Calculated properties

HSE06 predicts that a Vac$_{Si}$ center in Cu2 Mg1 S2 Se2 Si1 (#42) has a (2+/+) charge transition level above the VBM of 0.40 eV, a (2+/+) charge transition level below the CBM of 2.01 eV, a (+/0) charge transition level above the VBM of 0.82 eV, a donor ionization energy (+/0) of 1.59 eV, an acceptor ionization energy (0/-) of 0.94 eV and a (0/-) charge transition level below the CBM of 1.47 eV.
r2SCAN+rVV10 predicts that Cs3 Te6 Th2 Y1 (#12) has a nearest-neighbour Y–Te distance of 3.12 Å, a nearest-neighbour Th–Te distance of 3.17 Å and a nearest-neighbour Cs–Te distance of 3.74 Å.
mBEEF predicts that Cl6 In1 Lu1 Tl2 (#146) has an average electron effective mass of 2.57 mₑ.
r2SCAN predicts that Ca1 O4 Sb2 (#135) has a modulus of rigidity of 14.6 GPa, a tensile modulus of 39.0 GPa, a Poisson ratio of 0.34, a ρ of 4.40 g/cm^3, a bulk modulus of 39.8 GPa and an A$_U$ of 18.
r2SCAN predicts that Cd4 S5 Zn1 (#160) has a main component V$_{zz}$ of the EFG tensor at Zn of -1.41 ×10²¹ V/m², a η$_Q$(Zn) of 0.00, a Zn quadrupolar coupling magnitude of 4.16 MHz and a highest pure quadrupole resonance frequency of zinc of 1.25 MHz.
r2SCAN+U+rVV10 gives MnF3·3H2O (P21/c) an average Bader volume of Mn of 7.6 Å^3, an average Bader volume of O of 17.7 Å^3, an average Bader volume of H of 1.6 Å^3 and an average Bader volume of F of 15.6 Å^3.
r2SCAN predicts that Ga4 O8 Ti1 (#12) (remark: without LO-TO splitting) has a maximum zone-center phonon frequency (no LO-TO splitting) of 805 cm⁻¹.
r2SCAN+rVV10 gives non-crystalline SiC$_{1.667}$N$_{0.364}$ (2.682 g/cc) (remark: a learned potential made the glass; this method failed its lab check; its conductivities tend to be low) a diffuson thermal conductivity (Allen-Feldman) at room temperature of 1.22 W/mK and a coefficient of thermal diffusivity at room temperature of 0.607 mm²/s.
r2SCAN+U gives Co1 Mg6 Mn1 O8 (#123) (600 K) a 50% thermal conductivity accumulation frequency at 100 nm grain size of 142 cm⁻¹ and a 90% thermal conductivity accumulation frequency at 100 nm grain size of 361 cm⁻¹.
HSE06 with spin–orbit coupling gives Cu1 La1 Mg1 P2 (#156) an intrinsic Seebeck coefficient at 600 K with DOS scattering of 439 uV/K and an intrinsic Seebeck coefficient at 900 K with DOS scattering of 289 uV/K.
r2SCAN with HSE06 band edges gives a H$_{i}$ center in calcium orthostannate (#74) (in the growth regime where the defect forms most readily) (remark: further charges may be stable) a formation energy with the Fermi level at midgap of 0.24 eV.
r2SCAN gives Ge2 Ir1 Sc3 Y3 (#38) a modulus of rigidity of 50.3 GPa, a tensile modulus of 126 GPa, a Poisson ratio of 0.25, a ρ of 5.97 g/cm^3, a bulk modulus of 84.7 GPa and an A$_U$ of 0.36.
r2SCAN+U gives Ca1 F6 Fe1 Mn1 (#102) a heat capacity per unit mass at constant volume and 298 K of 0.741 kJ/(kg K).
r2SCAN predicts that Ir2 Th1 Zn2 (#123) has a mean imaginary dielectric constant ε₂ due to interband transitions at wavelengths of 800 to 2500 nm of 27.
r2SCAN+rVV10 gives C$_9$H$_{13}$ClNO$_2$P (#2) a modulus of rigidity of 5.7 GPa, a tensile modulus of 14.3 GPa, a Poisson ratio of 0.25, a ρ of 1.45 g/cm^3, a bulk modulus of 9.3 GPa and an A$_U$ of 1.4.
r2SCAN predicts that gallium nitride (#136) has a transverse sound velocity v$_t$ of the polycrystalline aggregate of 3.909 km s⁻¹ and a Debye temperature from elastic constants of 567.9 K. In the lab, GaN (P63mc) shows a transverse speed of sound of 4.444 km/s (single crystal, average of measured single-crystal elastic constants) and a Debye temperature of 600 K (298 K).
PBEsol gives Cd1 Hg1 Se4 Tl4 (#10) an E$_{onset}$ (α = 10 μm⁻¹) of 1.345 eV, a reflectivity R(λ = 589 nm) of 43.75 %, a n(589 nm) of 4.165, a n(193 nm) of 0.983 and an extinction coefficient κ (λ = 193 nm) of 1.775.
r2SCAN gives Cs1 O2 P1 S1 (#14) an energy above the convex hull of 9 meV atom⁻¹, a cohesive energy (E$_{coh}$) of 4.45 eV per atom and a ρ of 3.12 g/cm^3.
r2SCAN predicts that Au2 Mn1 Sn3 (#115) has a ρ of 9.55 g/cm^3, an energy relative to competing phases of 53 meV atom⁻¹, a cohesive energy (E$_{coh}$) of 3.43 eV per atom and a DOS(E$_F$) of 0.31 per eV per atom.
r2SCAN+rVV10 gives P63/mmc Tm(10-10) on I41/a CaMoO4(001) a shortest distance across the interface of 2.12 Å and an interface dipole Δ of -0.43 eV.
r2SCAN+rVV10 gives Br1 Cl3 Os1 (#14) an Os spin moment magnitude (with SOC) of 0.92 μ_B and a Br spin moment magnitude (with SOC) of 0.16 μ_B.
r2SCAN gives Fe1 Ir2 Sr2 (#71) a volume per atom of 22.3 Å³/atom.
r2SCAN gives Ba1 In2 Nd2 O7 (#136) (remark: without LO-TO splitting) a maximum zone-center phonon frequency (no LO-TO splitting) of 681 cm⁻¹.
r2SCAN predicts that Re1 Ti1 W1 (#63) has a plasma energy ħω_p of 5.54 eV, a √⟨v_F²⟩ of 6.78 ×10⁵ m/s, a ρλ of 11.2 ×10⁻¹⁶ Ω m², a lowest free-carrier plasma energy of 4.18 eV, a maximum Drude plasma frequency of 6.46 eV and a resistivity–mean free path product along the best axis of 8.37 ×10⁻¹⁶ Ω m².